Q: What does rSCAN give for zinc-blende beryllium monosulfide (under uniaxial strain of +1% in the [110] direction)?
A: The mean atomic volume is 14.5 Å3/atom.

Task: estimate the DFT (PBEsol) result for Au2GaAl3 (space group Pn-3m).
Answer: theoretical density 8.31 g/cm3 and density of states at the Fermi energy 0.30 per eV per atom

Task: estimate the anisotropic Eliashberg theory in PBEsol result for LaPdIn2 (space group Cmcm, orthorhombic).
Answer: anisotropic Eliashberg Tc 3.3 K

Task: estimate the a Pourbaix diagram (r2SCAN+rVV10, with tabulated energies of ions and oxides) result for ordered Hg0.5Cd0.5Se (space group I-42d, tetragonal).
Answer: largest thermodynamic driving force for aqueous decomposition at pH 13 over the −0.7 to 0.7 V potential window 0.62 eV atom⁻¹